ordered inverse spinel Zn₂TiO₄ | HSE06 | volume: 10.9 Å³ per atom [experiment: volume 10.81 Å³/atom (diffraction)]
CsCuRhCl₆ (C2) | r2SCAN+rVV10 | volume: 28.5 Å³ per atom